First-principles data

tetragonal perovskite HfSrO3 by DFT (r2SCAN) → formation energy -3.65 eV/atom; vs expt.: HfSrO3 (Pnma): formation enthalpy = -1784 kJ/mol, or -3.697 eV/atom (298 K, Kubaschewski's thermochemical tables)
monoclinic LuHOSe (space group #11) by hybrid DFT (HSE06) (remark: doubtful: it includes the strain energy of another functional's geometry) → formation energy -2.09 eV/atom
AlB3Sb3As (space group Pm) by DFT (r2SCAN) → formation energy 0.28 eV/atom
trigonal Cd2SnPb3Te6 (space group #156) by DFT (r2SCAN) (remark: doubtful: it includes the strain energy of another functional's geometry) → formation energy -0.41 eV/atom
orthorhombic Sc4Sb3S (space group #65) by DFT (r2SCAN) → formation energy -1.31 eV/atom
Li2YbGeO2S2 (space group C2) by DFT (r2SCAN) → formation energy -1.85 eV/atom
triclinic C26H12Te8 (space group #2) by mBEEF (remark: doubtful: it includes the strain energy of another functional's geometry) → formation energy 0.26 eV/atom
cubic SnIrV (space group #216) by DFT (PBEsol) → formation energy -0.31 eV/atom